Calculated properties

formula  symmetry  system  functional  remark  computed band gap [eV]  experiment
Ag3AsO4  P-43n  -3% biaxial strain in the (001) plane, other dimensions held  HSE06  doubtful  1.11  unstrained Ag3AsO4 (P-43n): band gap = 1.6 eV (powder)